calcium metaantimonate (P6_3/mcm) was studied in G₀W₀@r²SCAN, where its least direct gap by G0W0 from r2SCAN equals 5.85 eV and its excess of the least direct gap over the band gap by G0W0 from r2SCAN equals 0.44 eV.
3C-gallium monophosphide was studied in GW (G₀W₀@PBE), where its calculated band gap equals 2.07 eV. In experiments on it, the band gap is 2.27 eV.
niobium(IV) telluride (P-3m1) was studied in r²SCAN+D4, where its density equals 6.84 g/cm³, its energy above competing phases equals -52 meV/atom and its states at Fermi level equals 0.33 per eV per atom. Measurements on NbTe2 (hexagonal) find a density of 7.6 g/cm³ (298 K).
Rh5La3B3 (Pmm2) was studied in DFT-r2SCAN, where its net moment equals 0.00 μB/atom.
MoTe2 (Pmn21) was studied in r²SCAN+rVV10, where its plasmonic quality −ε1/ε2 at 633 nm equals 0.00, its reflectance at 633 nm equals 40 %, its transmittance of daylight through a film 10 nm thick equals 30 %, its contrast of the reflectance between polarisations at 633 nm equals 9 points, its mean ε2 of the transitions between bands from 800 to 2500 nm equals 11.0 and its mean absorption of a small sphere in water from 700 to 1350 nm equals 3.2 μm² per μm³.
Within DFT-r2SCAN, TaNbP2 (P-6m2) is found to have a lowest optical phonon at the zone centre (negative if imaginary) of 186.8 cm⁻¹.
NaSbB2O6 (R-3) was studied in DFT-r2SCAN, where its density equals 4.07 g/cm³, its energy above competing phases equals -33 meV/atom and its cohesive energy equals 5.51 eV/atom.
SnAg2GeSe4 (I222) was studied in r²SCAN+rVV10, where its net moment equals 0.00 μB/atom.
GdB2C2 (P4/mbm) was studied in DFT-PBE, where its energy of formation equals -0.45 eV/atom.
CdBaOTe (Cmc2_1) was studied in DFT-r2SCAN, where its volume equals 29.1 Å³/atom.
Within r²SCAN+rVV10, In2Se2S (I4_1/amd) is found to have an energy of formation of -0.69 eV/atom.
YIr2Si2 (I4/mmm) was studied in PBEsol+SOC, where its volume equals 16.2 Å³/atom. In the lab, YIr2Si2 (P4/nmm) shows a volume of 16.12 Å³/atom (293 K, diffraction).
CaCN2 (R-3m) was studied in DFT-PBE, where its calculated smallest direct gap equals 4.354 eV.
InBP2 (P3m1) was studied in DFT-PBE (remark: without LO-TO splitting), where its top optical phonon equals 690 cm-1.
La2UC2 (P-3m1) was studied in r²SCAN+rVV10, where its density equals 8.17 g/cm³, its energy above competing phases equals 22 meV/atom, its cohesive energy equals 6.21 eV/atom and its states at Fermi level equals 0.47 per eV per atom.
Within DFT-r2SCAN, Li3Cu2O4 (C2/m) is found to have a density of 4.04 g/cm³, an energy above competing phases of 5 meV/atom, a cohesive energy of 4.08 eV/atom and a states at Fermi level of 0.26 per eV per atom.
Within r²SCAN+U, AlFeSr2O6 (Fm-3m) is found to have a volume of 10.8 Å³/atom.
PdLiH (P4/mmm) was studied in DFT-r2SCAN, where its density equals 6.34 g/cm³, its energy above competing phases equals -6 meV/atom, its cohesive energy equals 3.09 eV/atom and its states at Fermi level equals 0.17 per eV per atom.
Within HSE (25% exact exchange in Si, 33% in Ge) defect energies in mass action, annealed Ga-doped Ge (Ga content 10^20.45 cm⁻³, growth temperature 700 °C, hydrogen pressure during growth 10^−4 bar, annealing temperature 600 °C) (remark: an upper limit) is found to have a log10 of the compensating charge per cm³ of 12.
AgSrSeF (P4/nmm) was studied in DFT-r2SCAN, where its density equals 6.04 g/cm³ and its cohesive energy equals 4.28 eV/atom.
strontium hydride bromide (P4/nmm) was studied in rev-vdW-DF2, where its volume equals 21.7 Å³/atom. In experiments on it, the volume is 21.99 Å³/atom (diffraction).
Within DFT-r2SCAN, Co3Mg2Si (R-3m) is found to have a density of 5.30 g/cm³, an energy above competing phases of -27 meV/atom, a cohesive energy of 3.91 eV/atom and a states at Fermi level of 0.56 per eV per atom.
Within DFT-PBE, Sc3Y4As3 (P6_3mc) is found to have a density of 4.91 g/cm³, an energy above competing phases of 62 meV/atom, a cohesive energy of 4.68 eV/atom and a states at Fermi level of 0.91 per eV per atom.
BePO3F (C2/m) was studied in r²SCAN+rVV10, where its calculated excess of a free layer's least direct gap over its band gap equals 0.00 eV, its depth of a free layer's highest filled level below the vacuum's equals 8.78 eV, its step in the vacuum level across a free layer equals 0.00 eV, its calculated excess of a free layer's band gap over the crystal's equals 0.27 eV and its net moment of a free layer equals 0 μB per nm².